First-principles data

compound, symmetry, system, theory, remark, result, experiment
BiInO3, R3c, -, DFT (r2SCAN), -, Fröhlich coupling constant α for electrons 2.68; Eb (electron polaron) 154 meV; m*_pol (electron) 2.0 m₀; Fröhlich coupling constant α for holes 4.84; hole-polaron binding energy Eb 288 meV; average LO phonon energy 55 meV, -
GeKS2SeTl, P-1, -, r²SCAN+rVV10 shifted to the HSE06 gap, -, calculated absorption edge offset above Eg 0.40 eV; direct absorption edge (α = 10 μm⁻¹) 3.08 eV; direct optical absorption coefficient α at λ = 589 nm 0.00 per μm; ideal solar cell efficiency for a 0.5 μm thick absorber with direct absorption only 6.6 %, -
Cl5PaPu, P2_1/m, -, r²SCAN+rVV10, -, DOS effective mass md* of the conduction band 12 m₀; conduction-band effective DOS at 300 K 1e+21 cm⁻³; energy of the next same-spin conduction band above the lowest conduction band 0.00 eV; separation between the spin-up and spin-down conduction band minima 0.20 eV; hole mass 7.2 m₀; hole DOS mass mdh 5.1 m₀, -
GeIrS, P2_1/c, -, DFT (r2SCAN), -, energy above the ground-state hull 0.0 meV/atom; cohesive energy 5.20 eV/atom; density ρ 9.85 g/cc; formation energy per atom including spin-orbit coupling -0.533 eV/atom, -
InLaS3, Pnma, "In(S), 4c site (0.35, 0.25, 0.51)", r²SCAN with HSE06 band edges, further charges may be stable, (3+/2+) charge transition level above the VBM 1.09 eV; (3+/2+) charge transition level below the CBM 0.70 eV; (2+/0) charge transition level above the VBM 1.45 eV; (2+/0) charge transition level below the CBM 0.34 eV; acceptor ionization energy (0/-) 1.54 eV; (0/-) charge transition level below the CBM 0.25 eV, -
monoclinic Ni3Ta, -, -, DFT (LDA), -, formation enthalpy -0.41 eV/atom, -
Cs2KTe3, Cmcm, -, r²SCAN+rVV10, -, K quadrupolar coupling constant CQ (absolute value) 1.85 MHz; highest NQR transition frequency for K 1.04 MHz, -
Na2O4U, P4/mmm, -, r²SCAN+rVV10, -, B0 47 GPa, -
film of PtSn2(111) on Ta2N(0001), -, -, r²SCAN+rVV10, -, separation work 2.74 J m-2; closest atomic contact across the interface 2.65 Å; Φ(PtSn2) − Φ(Ta2N) -0.61 eV, -
CoInPd4, Pm, -, PBEsol+DMFT, -, maximum dynamically screened moment of a d shell in the paramagnetic state 1.875 μ_B; largest instantaneous d-shell moment m_inst 1.974 μ_B, -
Mg6RhAg, I4/mmm, -, DFT (r2SCAN), -, bare Drude plasma energy 5.99 eV; unscreened plasma energy (minimum over polarisation directions) 4.27 eV; energy of the lowest plasmon mode 10.91 eV; plasmonic FOM (−Re ε/Im ε) at 633 nm 0.62; solar absorptance αs (opaque) 27 %; daylight transmission at 10 nm thickness 22 %, -
Ba2GaNbO6, Fm-3m, -, DFT (r2SCAN), -, main Raman peak position 423 cm⁻¹; area percentage of the strongest Raman peak 38; Raman efficiency of the strongest peak 100 ×10⁻⁹ per cm per sr; Raman scattering efficiency dS/dΩ summed over all modes 270 ×10⁻⁹ per cm per sr; average electronic permittivity εel 4.71, -
HMn2O4, Pmc2_1, -, r²SCAN+U shifted to the HSE06 gap, -, long-wavelength limit of the optical refractive index n∞ 2.32; electronic dielectric constant 5.39; n(589 nm) 2.45; Δn(λ → ∞) 0.216; Δn(589 nm) 0.238; Abbe no. 13, -
CsI, Fm-3m, holes, HSE06 with spin–orbit coupling, -, Seebeck coefficient S at T = 300 K and doping concentration 1e+18 cm⁻³ 673 uV/K; Seebeck coefficient S at T = 300 K and doping concentration 1e+19 cm⁻³ 476 uV/K; Seebeck coefficient S at T = 300 K and doping concentration 1e+20 cm⁻³ 284 uV/K; Seebeck coefficient S at T = 300 K and doping concentration 1e+21 cm⁻³ 127 uV/K, -
B3 OZn, -, uniaxially strained by -2.4% along [110], DD-RSH-CAM, -, calculated Eg^dir 3.727 eV, "unstrained OZn (zinc blende, F-43m): band gap 3.27 eV"
MnN2Se2, C2/m, collinear up-up-down state, rev-vdW-DF2, -, magnetic moment 0.19 μ_B/atom, -
Bi2O2S3Sr2, C2/m, "Sn(Bi), at the defect's most favorable μ limit", r²SCAN with HSE06 band edges, -, "formation energy (charge +1, Fermi level at VBM) 0.33 eV; formation energy (charge -1, Fermi level at VBM) 1.95 eV", -
Sc3YZn8, P3m1, -, DFT (r2SCAN), -, intraband plasma frequency 3.02 eV; Fermi-surface rms average of vF 2.87 ×10⁵ m/s; figure of merit ρ0λ 17.1 ×10⁻¹⁶ Ω m²; minimum unscreened plasma frequency 2.47 eV; largest principal plasma frequency 3.25 eV; resistivity × MFP along the best axis 15.5 ×10⁻¹⁶ Ω m², -
EuI8Pb3, R-3m, -, r²SCAN+rVV10, -, magnetic moment at the Eu site 6.93 μ_B, -
C17H15NO4, P1, -2% (001) biaxial strain, HSE06+D3(BJ), -, calculated Eg^dir 3.387 eV, -
B2HfO6Sr, R-3, -, an estimate of Ce³⁺'s light (r²SCAN+U ΔSCF and a learned potential's force constants), -, estimated Stokes shift for trivalent cerium 0.14 eV; estimated FWHM of each of the two Ce³⁺ emission bands at 300 K 151 meV, -
BaO8V3, P-1, -, r²SCAN+U, -, energy above the ground-state hull 54 meV/atom; density ρ 4.34 g/cc, -
La3YO6, R-3, "Zr on Y's site, site 3a at 0 0 0, in the growth that favours it most", r²SCAN with HSE06 band edges, further charges may be stable, "formation energy (charge +1, Fermi level at VBM) -4.35 eV; formation energy (charge 0, Fermi level at VBM) 0.56 eV", -
Au2In2Sr, P4/nmm, -, DFT (r2SCAN), -, average Bader volume of Sr 20.6 Å^3; average Bader volume of Au 29.6 Å^3; average Bader volume of In 22.7 Å^3, -
TaGa3, I4/mmm, electrons, HSE06 with spin–orbit coupling, -, Seebeck coefficient S at T = 300 K and doping concentration 1e+18 cm⁻³ -10 uV/K; Seebeck coefficient S at T = 300 K and doping concentration 1e+19 cm⁻³ -10 uV/K; Seebeck coefficient S at T = 300 K and doping concentration 1e+20 cm⁻³ -10 uV/K; Seebeck coefficient S at T = 300 K and doping concentration 1e+21 cm⁻³ -17 uV/K, -
Ba3Mo2Nb2O12, Ama2, -, DFT (PBEsol), -, mean atomic volume 13.4 Å3/atom, -
ScIn(BO3)2, R-3, "Si on B's site, in the growth that favours it most", r²SCAN with HSE06 band edges, -, defect formation energy at mid-gap 1.78 eV, -
T′-CuO4Pr2, I4/mmm, -, DFT (r2SCAN), -, vibrational free energy at 50 K 53 meV/atom; vibrational free energy at 100 K 51 meV/atom; vibrational free energy at 200 K 40 meV/atom; vibrational free energy at 298 K 20 meV/atom; vibrational free energy at 600 K -79 meV/atom; vibrational free energy at 1000 K -268 meV/atom, -
Ni2PdSc4, R-3m, -, DFT (r2SCAN), -, DOS at the Fermi level 0.71 per eV per atom, -
AsPdSr, I4_1md, -, DFT (r2SCAN), -, interband contribution to ε2 at 0.5 eV 33; interband contribution to ε2 at 0.75 eV 11; interband contribution to ε2 at 1 eV 13; interband contribution to ε2 at 1.25 eV 7.2; interband contribution to ε2 at 1.5 eV 9.0; interband contribution to ε2 at 2 eV 13, -
AlGeSc, Cmcm, "(1 0 0) slab, 9.8 Å thin film", DFT (LDA), -, workfunction 4.09 eV, -
Ba3Mn2O9Ru, R3m, -, r²SCAN+U and HSE06, -, "ωLO,max 740 cm⁻¹", -